Computed values

- MoFeAl2 [P4/mmm, #123]: r²SCAN computed band gap Eg 0.00 eV
- GdBiO4 [P21/c]: r²SCAN computed band gap Eg 1.29 eV
- SiP (silicon phosphide) [R3m, #160]: r²SCAN+rVV10 computed band gap Eg 0.48 eV [experiment: SiP (Cmc21): band gap 1.71 eV]
- TlTbSe2 [R-3m]: HSE06 (remark: 4f levels left out) computed band gap Eg 1.72 eV